Reported measurements

Task: give the experimental result for Rb3GaP2 (Pbca, Z = 16, diffraction).
Answer: unit cell volume 3338 Å³

Task: give the experimental result for UAl3 (L1_2 (AuCu3 type), Pm-3m, Z = 1).
Answer: unit cell volume 78.4 Å³

Q: What unit cell volume has been measured for SrF2 (cubic, Fm-3m, Z = 4, X-ray powder diffraction)?
A: 195.5 Å³.

Task: give the experimental result for Rb2TcF6 (P-3m1, 9 atoms per cell, single crystal, 200 K, single-crystal X-ray diffraction).
Answer: unit cell volume 145.9 Å³